* bixbyite indium oxide [Ia-3], complex formed by silicon replacing indium and molybdenum replacing indium: HSE06 transition level (+4/+3) above Ev 1.37 eV, transition level (+4/+3) below Ec 1.23 eV, triple donor level (+3/+2) above Ev 2.27 eV, triple donor level (+3/+2) below Ec 0.33 eV
* Ti4CN [I-4m2]: r2SCAN length of lattice vector a 4.185 Å, c 8.909 Å, theoretical density 4.630 g/cm³, average nearest-neighbor distance 2.078 Å
* barium hexafluoroplumbate [R-3], interstitial hydrogen, defect formation energy minimized over growth conditions: r2SCAN with HSE06 band edges defect formation energy at mid-gap 0.15 eV
* BaSrZr2O6 [Imm2], +2% uniaxial strain parallel to [100]: r2SCAN largest O–ligand distance in the first coordination shell 2.119 Å, average transverse strain -0.471 %
* SiN2 [Pa-3]: SevenNet-l3i5 (machine-learned potential) V/N 8 Å³/atom
* MgTi3N [Pm-3m]: r2SCAN+DMFT at 600 K with a fixed double counting, paramagnetic Eg (DMFT, paramagnetic) 0.0 eV, correlation-induced mass enhancement calculated with DMFT 1.20, instantaneous local moment (DFT+DMFT) 1.618 μB
* Mg6S2Te3Se [Cm]: r2SCAN (remark: without LO-TO splitting) top zone-centre optical mode 357 cm⁻¹
* Mg2Hg2ZnS5 [R3m]: PBEsol frequency of the lowest Γ-point optical mode (negative values denote imaginary frequencies) 21.60 cm⁻¹
* crystalline osmium deposited on a-ZrO2, with 2 interfacial O atoms per nm²: r2SCAN with HSE06 band edges (remark: a learned potential made the glass; doubtful) φBp 3.211 eV
* Ba3O2(PO4) [Cm]: r2SCAN stiffness coefficient c46 1.0 GPa
* MoNiB [Pnma]: r2SCAN stiffness coefficient c44 190 GPa, stiffness coefficient c55 171 GPa, stiffness coefficient c66 210 GPa
* Cs2LiNiBr6 [P-3m1]: r2SCAN average nickel spin moment with its induced spin polarisation included 1 μB
* (010) C10H15CaNO9P2 surface [P-1], outermost layer H, subsurface O, 3 H, H2O2, H, C2H and CaC4HO4, from the bulk band edges: r2SCAN+rVV10 surface electron affinity (EA) 3.2 eV
* K2TcI4Cl2 [C2/m]: HSE06 computed band gap 1.9 eV
* rosiaite-type calcium metaantimonate, -3% equibiaxial strain in (0001): PET-OMat-S+D3(BJ) (machine-learned potential) V/N 13 Å³/atom; vs measured: unstrained CaSb2O6 (P-31m): volume 13.27 Å³/atom (294 K, diffraction)
* HfSeH2 [Pmn21]: HSE06 computed min. direct gap 0.828 eV
* MgNb5O8 [P4/m]: r2SCAN Nb 4d PDOS at EF (states/eV/Nb atom) 0.28, O 2p PDOS at EF (states/eV/O atom) 0.035
* Mg12Zn11GeSe24 [Pm]: HSEsol ΔHf -1.1 eV/atom
* Hg3In2S6 [R3]: r2SCAN+rVV10 distance between the nearest indium and sulfur atoms 2.46 Å, distance between the nearest mercury and sulfur atoms 2.47 Å
* MgSiAsP [Cc], niobium replacing silicon: HSE06 donor level (+1/0) above Ev 0.77 eV, donor level (+1/0) below Ec 1.10 eV, acceptor level (0/−1) above Ev 1.74 eV, acceptor level (0/−1) below Ec 0.12 eV
* ordered BaSe0.5S0.5 [R-3m], free holes: HSE06+SOC Seebeck coefficient (1e+18 cm⁻³ doping, 600 K) 676 μV/K, Seebeck coefficient (1e+19 cm⁻³ doping, 600 K) 479 μV/K, Seebeck coefficient (1e+20 cm⁻³ doping, 600 K) 292 μV/K, Seebeck coefficient (1e+21 cm⁻³ doping, 600 K) 145 μV/K
* KRu4O8 [I4/m]: r2SCAN average Bader volume per K atom 18.3 Å³, average Bader volume per Ru atom 11.1 Å³, average Bader volume per O atom 11.4 Å³
* NaLu(SO4)2 [P21/m]: r2SCAN shifted to the HSE06 gap direct-transition absorption onset at α = 1 × 10⁴ cm⁻¹ 8.03 eV, computed blueshift of the absorption onset from the bandgap 0.21 eV, direct-transition absorption onset at α = 10 × 10⁴ cm⁻¹ 8.16 eV, direct absorption coefficient at 589 nm 0.00 per μm, ideal solar conversion efficiency of a 0.5 micron thick PV cell without phonon-assisted absorption 0.0 %
* AuGeAs [R3m], same cell size and shape as AuSiAs: HSE06 computed band gap 0.9 eV